Calculated properties

Crystal, Symmetry, System, Theory, Remark, Result, experiment
Ag4In3, I4/mmm, -, DFT (r2SCAN), -, D_calc 9.19 g cm⁻³; decomposition energy (negative if stable) 44 meV per atom; cohesive energy E_c 2.68 eV atom⁻¹; density of states at the Fermi energy 0.29 per eV per atom, -
Ir2CuB (110) surface, Cmcm, -, DFT (r2SCAN), -, E_vac − E_F 5.19 eV, -
Sr2YAsO6, R-3, -, DFT (r2SCAN), -, electric field gradient (EFG) V_zz at arsenic nuclei 0.094 ×10²¹ V/m²; asymmetry parameter of the electric field gradient at As 0.00; magnitude of the As quadrupole coupling constant 0.710 MHz; maximum arsenic nuclear quadrupole resonance (NQR) frequency 0.355 MHz; electric field gradient (EFG) V_zz at oxygen nuclei 8.91 ×10²¹ V/m²; asymmetry parameter of the electric field gradient at O 0.10, -
Ba6RhP2Br3, C2/m, -, r2SCAN+rVV10, -, Ba–Rh nearest-neighbor distance 3.07 Å; Ba–P nearest-neighbor distance 3.16 Å; Ba–Br nearest-neighbor distance 3.46 Å, -
CrSiF6, P-1, at 600 K, r2SCAN+U, -, median velocity of phonons carrying heat along the worst-conducting direction 2.7 km/s; median phonon scattering time for heat-carrying modes in the direction of poorest heat conduction 1.3 ps, -
KPbPtBr6, P1, -, r2SCAN+rVV10, -, formation energy from the elements -0.91 eV atom⁻¹, -
Cu4NiSi2S7, P1, -, DFT (r2SCAN), -, C24 -12.9 GPa; C25 -3.2 GPa; C26 -3.4 GPa; C34 12.7 GPa; C35 0.0 GPa; C36 3.9 GPa, -
MgCa3O4, Pmmm, -, HSE06+BSE, -, ground-state direct-exciton binding energy 0.644 eV; lowest dipole-allowed exciton energy 5.064 eV; index of refraction n at a wavelength of 589 nm accounting for electron-hole attraction 1.919, -
AlMoSbO6, P-31c, -, DFT (r2SCAN), -, energy above the convex hull 127 meV per atom; cohesive energy E_c 5.33 eV atom⁻¹; D_calc 5.97 g cm⁻³; ΔE_f with SOC -2.125 eV atom⁻¹, -
Lu3O4Br, Cmcm, -, r2SCAN shifted to the HSE06 gap, -, zero-frequency electronic refractive index 1.96; electronic contribution to the dielectric constant 3.83; 589 nm refractive index 1.99; Δn(λ → ∞) 0.014; 589 nm birefringence 0.016; constringence 45, -
HgZnS2, Cm, "S_Hg, 2a site at (0, 0, 0)", r2SCAN with HSE06 band edges, further charges may be stable, ZPL energy for electron capture by the +1 charge state 0.82 eV; lattice relaxation energy for electron capture by the +1 charge state 0.31 eV; average phonon energy for electron capture in charge state +1 29 meV; classical nonradiative multiphonon (NMP) barrier for electron capture in charge state +1 0.21 eV; PL band maximum ħω_max for radiative capture of a CBM electron in charge state +1 0.51 eV; emission bandwidth at 300 K for electron capture by a center of charge +1 0.31 eV, -
GdRu2SiC, Cmcm, -, DFT (r2SCAN), -, magnitude of the Ru quadrupole coupling constant 90.3 MHz; maximum ruthenium nuclear quadrupole resonance (NQR) frequency 26.0 MHz; electric field gradient (EFG) V_zz at silicon nuclei 1.69 ×10²¹ V/m²; asymmetry parameter of the electric field gradient at Si 0.26; electric field gradient (EFG) V_zz at carbon nuclei -2.84 ×10²¹ V/m²; asymmetry parameter of the electric field gradient at C 0.27, -
CdHgZnS3, Cm, -, DFT (PBEsol), -, computed E_gap 0.64 eV, -
Mg4CdHgS6, P1, at the lattice parameters of Mg4CdHgSe6, DFT (r2SCAN), doubtful, hole eff. mass (directional harmonic avg.) 0.628 m₀, -
70.9Ga2O3-29.1ZrO2 glass (mol%), -, -, r2SCAN+rVV10, a learned potential made the glass, material density 5.26 g cm⁻³, -
Cu2Ta4O11, C2/c, -, DFT (r2SCAN), -, D_calc 8.16 g cm⁻³; decomposition energy (negative if stable) 33 meV per atom; cohesive energy E_c 6.77 eV atom⁻¹, -
Mg2CdGa2Sb2Se3, Imm2, -, DFT (r2SCAN), -, computed E_gap 0.90 eV, -
LaYO3 (lanthanum yttrium oxide), Ibca, -, hybrid DFT (HSE06), -, "computed smallest direct band-gap energy E_g,dir 4.99 eV; computed SOC-corrected band gap 4.80 eV", -
cubic Laves phase PrPt2, -, -, DFT (r2SCAN), -, mean atomic volume 19.7 Å3/atom, volume 19.09 Å³/atom (diffraction)
coesite (silica), C2/c, for T = 300 K, DFT (r2SCAN), -, phonon thermal conductivity (κ_ph) 8.7 W/m-K; k_L (no isotope scattering) 8.7 W/m-K; lattice thermal conductivity including grain-boundary scattering (100 nm grains) 5.9 W/m-K; lattice contribution to the thermal diffusivity 4.1 mm²/s; heat capacity at constant volume (C_v) 2.14 MJ/(m³ K); heat-capacity-weighted anharmonic phonon linewidth as a percentage of frequency 1.2, "SiO2 (amorphous, fused silica (transparent)): thermal conductivity 1.38 W/(m K)"
La4NiAg3, P4/mmm, -, DFT (r2SCAN), -, intraband plasma frequency 4.38 eV; Fermi-surface rms average of v_F 4.67 ×10⁵ m/s; ρ_0λ product 12.8 ×10⁻¹⁶ Ω m²; minimum plasma energy ħω_p 4.12 eV; plasma frequency along the direction where it is highest 4.51 eV; product of bulk resistivity and mean free path (ρ_0λ) along the optimal axis 11.7 ×10⁻¹⁶ Ω m², -
Sc2Se3 (scandium(III) selenide), Fddd, "Co_Sc, 16g position, fractional coordinates 0.12, 0.12, 0.04, growth environment where the defect forms most readily", r2SCAN with HSE06 band edges, -, formation energy at the VBM for charge state 0 1.01 eV; formation energy at the VBM for charge state -1 1.62 eV; formation energy at the VBM for charge state -2 2.78 eV, -
Cs2PbZrO4, Pmmn, -, DFT (r2SCAN), -, "number of electrons in occupied 5p states per Cs atom 5.9; cesium 5p band centre (filled states only, valence band top at zero) -7.38 eV; number of electrons in occupied 6s states per Pb atom 1.7; lead 6s band centre (filled states only, valence band top at zero) -5.67 eV; number of electrons in occupied 6p states per Pb atom 1.2; lead 6p band centre (filled states only, valence band top at zero) -2.36 eV", -
Sc4TiN4, I4/m, -, r2SCAN with the coupling to phonons, -, "electronic heat capacity coefficient calculated with r2SCAN, after any correction for spin-orbit interaction 7.28 mJ/(mol K²)", -
SrPd2In2, P4/nmm, -, DFT (r2SCAN), -, maximum ρλ over the transport axes 30.3 ×10⁻¹⁶ Ω m², -
Pt3Ga (102) surface, P4/mbm, -, DFT (r2SCAN), -, surface energy σ 1.80 J/m2, -
MgPt2Ge, Cmcm, -, DFT (r2SCAN), -, mean net atomic charge of Mg from Bader analysis 1.65 e; mean net atomic charge of Pt from Bader analysis -1.05 e; mean net atomic charge of Ge from Bader analysis 0.45 e, -
"MgxZn1−xO (x = 0.3125)/Mg0.375Cd0.0625Zn0.5625O, pseudomorphic on ZnO(0001)", -, -, HSE06 + SOC, this method failed a lab check: barrier for holes, hole barrier from the first layer into the second layer 0.061 eV, -
LaPdZnGa2, I-4m2, -, DFT (PBEsol), -, formation energy from the elements -0.66 eV atom⁻¹, -
Ni2PtMn, P4/mmm, -, SOGGA, -, net spin moment 1.14 μB per atom, -
Mg3Ni20P6, Fm-3m, -, DFT (r2SCAN), -, average Bader volume per Mg atom 5.4 Å³; average Bader volume per Ni atom 12.2 Å³; average Bader volume per P atom 12.2 Å³, -
IrB (iridium monoboride), P63/mmc, -, DFT (r2SCAN), -, D(E_F) with spin-orbit interaction 0.14 per eV per atom; cohesive energy per atom with spin-orbit coupling (SOC) 6.49 eV atom⁻¹, -